Computed values

Zr₂WN₄ [No. 8] was studied in DFT-r2SCAN, where its computed band-gap energy equals 0.8 eV.
ScHfIrZn [No. 216] was studied in DFT-r2SCAN, where its crystallographic density D_x equals 11.42 g/cm3, its E_compound − E_competing phases equals 49 meV atom⁻¹, its cohesive energy equals 5.45 eV/atom and its electronic density of states at the Fermi level N(E_F) equals 0.39 per eV per atom.
Nb₃Mo₂ [No. 139] was studied in PET-OMAD-S (machine-learned potential), where its B_0 equals 188 GPa.
BaHfSe₃ [No. 20] was studied in r2SCAN+rVV10, where its 5d-projected local density of states at the Fermi level per eV per barium atom equals 0.001, its 5d-projected local density of states at the Fermi level per eV per hafnium atom equals 0.011 and its 4p-projected local density of states at the Fermi level per eV per selenium atom equals 0.020.
Ag₂CdS₄ [No. 88] was studied in DFT-HSE06, where its computed band-gap energy equals 0.5 eV.
RbTl2PuCl8 [P2/m] was studied in DFT-HSE06, where its computed band-gap energy equals 0.4 eV.
Within r2SCAN+rVV10, MnOSe [No. 62] is found to have a shear elastic modulus of 28.7 GPa, a Young's modulus E of 71.5 GPa, a lateral contraction ratio ν of 0.25, a crystallographic density D_x of 5.31 g/cm3, a bulk modulus B of 35.5 GPa and a universal anisotropy factor A_U of 6.4.
Within r2SCAN+rVV10, HgBiSb [I4mm] is found to have a density of states at the Fermi level with spin-orbit coupling of 0.33 per eV per atom.
Within DFT-PBEsol, LaSO [No. 64] is found to have an atomic volume of 19 Å³/atom. Experimentally, it has a volume of 19.43 Å³/atom (diffraction).
Holes in the valence band of InGaSnF₆ [No. 156] was studied in HSE06 + spin-orbit coupling, where its max. power factor/τ (T = 300 K) equals 15 ×10¹⁰ W/(m K² s), its max. power factor/τ (T = 600 K) equals 24 ×10¹⁰ W/(m K² s) and its max. power factor/τ (T = 900 K) equals 25 ×10¹⁰ W/(m K² s).
CoAuAl₂ [No. 123] was studied in DFT-r2SCAN, where its density of states at the Fermi level with spin-orbit coupling equals 0.18 per eV per atom.
Within r2SCAN+U, SrNi₂O₄ [No. 2] is found to have a B_0 of 129 GPa.
Within DFT-r2SCAN, Ba₂YCu₅S₆ [No. 12] is found to have an EFG tensor eigenvalue V_zz for Ba of -2.49 ×10²¹ V/m², a Ba quadrupolar asymmetry parameter η_Q of 0.56, an abs(C_Q) for Ba of 14.2 MHz, a highest Ba NQR frequency of 7.47 MHz, an EFG tensor eigenvalue V_zz for Y of -1.45 ×10²¹ V/m² and an Y quadrupolar asymmetry parameter η_Q of 0.36.
Ca₅Ge₄ [No. 12] was studied in DFT-r2SCAN, where its minimum Ge–Ge interatomic distance equals 2.58 Å and its shortest Ca–Ge distance equals 3.00 Å.
MnFe₂Ga₃ [No. 65] was studied in DFT-r2SCAN (remark: metallic, and in good metals electrons carry most of the heat), where its ratio of bulk to shear moduli (K/G) equals 1.93, its speed of sound (longitudinal) equals 5.23 km/s, its transverse wave speed c_T equals 2.90 km/s, its mean sound speed equals 3.23 km/s, its characteristic Debye temperature Θ equals 406 K and its minimum lattice thermal conductivity equals 1.1 W m-1 K-1.
Within r2SCAN with HSE06 band edges, a tungsten dopant on a niobium site (W_Nb) in rhombohedral LiNbO₃ [No. 161] is found to have a FWHM at 300 K of the luminescence from hole capture by a centre of charge 0 of 0.52 eV.